1. Cd5Se4S [P3m1]: Boltzmann equation in r2SCAN+rVV10 ratio of the lattice thermal conductivity in r2SCAN with dispersion forces at 300 K in the best direction to that in the worst 1.25, lattice thermal conductivity in r2SCAN with dispersion forces at 300 K in the worst direction 3.84 W/(m K), mean width of the phonons, as a share of their frequency, in r2SCAN with dispersion forces at 300 K 2.4 %, mean lattice thermal conductivity at 300 K by the Boltzmann equation in r2SCAN 4.47 W/(m K)
2. a-AlSrHfO<sub>x</sub> (Al:Sr:Hf = 59:29:12): r2SCAN+rVV10 (remark: a learned potential made the glass) Cahill-Pohl minimum thermal conductivity at 300 K 1.0 W/(m K), Cahill-Pohl minimum thermal conductivity at high temperature 1.1 W/(m K), longitudinal speed of sound 5.58 km/s, transverse speed of sound 3.01 km/s
3. wurtzite-stannite Li<sub>2</sub>CdGeS<sub>4</sub>: HSE06 theoretical least direct gap 3.46 eV [experiment: band gap 3.1 eV (powder, diffuse reflectance)]
4. HgGeF<sub>3</sub> [P-1, no. 2]: r2SCAN+rVV10 electron mass (at 5° from c) 0.098 m_e, electron mass (at 27° from [11−1]) 1.4 m_e, electron mass (at 15° from the normal to the ac plane) 4.0 m_e
5. V<sub>5</sub>GaB<sub>2</sub> [I4/mcm, no. 140]: r²SCAN theoretical band gap 0.00 eV
6. Ba<sub>2</sub>Ga<sub>3</sub>Al<sub>4</sub>Ge [P-4m2, no. 115]: r²SCAN states at the Fermi level per eV per atom of its element (Ba 5d) 0.17, states at the Fermi level per eV per atom of its element (Ga 4s) 0.029, states at the Fermi level per eV per atom of its element (Ga 4p) 0.22, states at the Fermi level per eV per atom of its element (Al 3p) 0.14, states at the Fermi level per eV per atom of its element (Ge 4s) 0.066, states at the Fermi level per eV per atom of its element (Ge 4p) 0.22
7. La<sub>2</sub>ZnPdO<sub>6</sub> [P2<sub>1</sub>/c, no. 14]: r²SCAN electron density of states mass 1.9 m_e, effective density of conduction states at 300 K 6.8e+19 per cm³, distance to the next conduction band 0.00 eV, hole mass 3.2 m_e, hole density of states mass 5.2 m_e, effective density of valence states at 300 K 3e+20 per cm³
8. MgSc<sub>2</sub>S<sub>4</sub> (magnesium scandium sulfide) [Fd-3m, no. 227]: PET-MAD-S 1.6 (machine-learned potential) volume 21.6 Å³ per atom [experiment: volume 21.43 Å³/atom (diffraction)]